DFT results

Tutton's salt K<sub>2</sub>Fe(SO<sub>4</sub>)<sub>2</sub>·6H<sub>2</sub>O
functional: r2SCAN+U
average volume per atom: 10.6 Å3/atom
experimental value: volume 10.69 Å³/atom (295 K, diffraction)